Simulation summary

When CaIr2Zn4 (I4/mmm) is calculated with PET-OMAD-S (machine-learned potential), the V/N is 15.4 Å3/atom.

When TeO2 (P41212) is measured, the band gap is 3.69 eV (powder, 295 K, diffuse reflectance). We ran DD-r2SCANH with spin-orbit coupling on alpha-tellurium dioxide (at the r²SCAN equilibrium geometry) and found that its calculated VBM–CBM gap is 4.70 eV.